{"formula": "wolframite indium tantalate (InTaO4)", "case": "temperature: 300", "xc": "PET-OMAD, anharmonic (SCPH), at 300 K, on a structure that the potential relaxed and DFT didn't", "volume at room temperature from SCPH with a machine-learned potential [Å³ per atom]": 12.17, "vibrational entropy at 300 K by SCPH in a learned potential [J/(mol K)]": 118.8, "measured": "volume = 11.98 Å³/atom (diffraction)"}
{"formula": "NaIrSe2", "sg": "Fd-3m", "case": "temperature: 300", "xc": "PET-OMAD, anharmonic (SCPH), at 300 K, on a structure that the potential relaxed and DFT didn't", "volume at room temperature from SCPH with a machine-learned potential [Å³ per atom]": 20.05, "vibrational entropy at 300 K by SCPH in a learned potential [J/(mol K)]": 135.2}
{"formula": "TiCuAu3", "sg": "Cm", "case": "temperature: 300", "xc": "PET-OMat, anharmonic (SCPH), at 300 K, on a structure that the potential relaxed and DFT didn't", "volume at room temperature from SCPH with a machine-learned potential [Å³ per atom]": 16.41, "vibrational entropy at 300 K by SCPH in a learned potential [J/(mol K)]": 203.0}
{"formula": "Ca3Cu8O11", "sg": "P2/m", "case": "temperature: 300", "xc": "PET-OMat, anharmonic (SCPH), at 300 K, on a structure that the potential relaxed and DFT didn't", "volume at room temperature from SCPH with a machine-learned potential [Å³ per atom]": 12.58, "vibrational entropy at 300 K by SCPH in a learned potential [J/(mol K)]": 539}